Formula; Symmetry; Case; Theory; Remark; Result; experiment
InGeTe3; P-31m; -; r2SCAN+rVV10; -; "constant-volume heat capacity at 50 K 63.5 J/(mol K); constant-volume heat capacity at 100 K 97.5 J/(mol K); constant-volume heat capacity at 200 K 116.0 J/(mol K); constant-volume heat capacity at 298 K 120.5 J/(mol K); constant-volume heat capacity at 600 K 123.5 J/(mol K); constant-volume heat capacity at 1000 K 124.5 J/(mol K)"; -
orthorhombic zirconium iron phosphide (ZrFe5P3); Pnma; -; r2SCAN meta-GGA; -; "energy above the convex hull 15 meV atom⁻¹; E_coh per atom 4.94 eV per atom; DOS at EF 0.41 per eV per atom; γ_band 8.73 mJ/(mol K²); D_calc 7.04 g/cm3"; -
CuGa2 in which Ag and Sn respectively replace 3 of 7 Cu and 7 of 14 Ga atoms; -; -; r2SCAN meta-GGA; it fails the test of stability; "relative volume change upon formation from the pure elements -1.86 %; formation enthalpy 0.0404 eV/atom; E_hull (compound itself excluded from the hull) 0.086 eV/atom"; -
ScHfTi2O4; P2/m; on the lattice of ScHfTi2N4; PBEsol+DMFT; -; electronic heat capacity coefficient 12.792 mJ/(mol K²); -
MoSi2-type Ti2Pd; I4/mmm; -; r2SCAN meta-GGA; -; "mean atomic volume Vat (T = 300 K) 16.09 Å³/atom; crystal density (300 K) 6.95 g/cm3; bulk modulus without zero-point or thermal effects 150 GPa; bulk modulus K at T = 0 K 148 GPa; bulk modulus K at T = 300 K 144 GPa; Cp at 300 K 72.0 J/(mol K)"; volume = 16.00 Å³/atom (diffraction)
monoclinic Sr2Ni2As2N; C2/m; -; PBEsol+DMFT; -; electronic heat capacity coefficient 11.165 mJ/(mol K²); -
tetragonal Ti2W2CN(100); I-4m2; thickness t = 4.2 Å; PBEsol+DMFT; -; electronic heat capacity coefficient 11.358 mJ/(mol K²); -
monoclinic Y2Pd2Cu3 intermetallic; C2/m; (100) face, thickness t = 13.3 Å; PBEsol+DMFT; -; electronic heat capacity coefficient 8.057 mJ/(mol K²); -
tetragonal chromium rhenium oxide (Cr2ReO6); P42/mnm; -; r2SCAN+U; -; "constant-volume heat capacity at 50 K 10.8 J/(mol K); constant-volume heat capacity at 100 K 45.0 J/(mol K); constant-volume heat capacity at 200 K 115.2 J/(mol K); constant-volume heat capacity at 298 K 157.5 J/(mol K); constant-volume heat capacity at 600 K 203.4 J/(mol K); constant-volume heat capacity at 1000 K 216.0 J/(mol K)"; -
La2Ni6Al; P-3m1; -; r2SCAN meta-GGA; -; "energy above the convex hull 104 meV atom⁻¹; E_coh per atom 4.64 eV per atom; DOS at EF 0.33 per eV per atom; γ_band 6.93 mJ/(mol K²); D_calc 7.75 g/cm3"; -
AgIn in which Ni and Zn respectively replace 4 of 10 Ag and 4 of 10 In atoms; -; -; r2SCAN meta-GGA; it fails the test of stability; "relative volume change upon formation from the pure elements -8.56 %; formation enthalpy -0.0494 eV/atom; E_hull (compound itself excluded from the hull) 0.096 eV/atom"; -
tetragonal uranium copper silicide (UCu2Si2); I4/mmm; -; r2SCAN meta-GGA; -; "energy above the convex hull 0.0 meV atom⁻¹; E_coh per atom 4.95 eV per atom; DOS at EF 0.44 per eV per atom; γ_band 5.20 mJ/(mol K²); D_calc 8.83 g/cm3; energy of formation including the spin-orbit interaction -0.430 eV per atom"; Sommerfeld coefficient = 20 mJ/(mol K²) (from the specific heat, on a single crystal)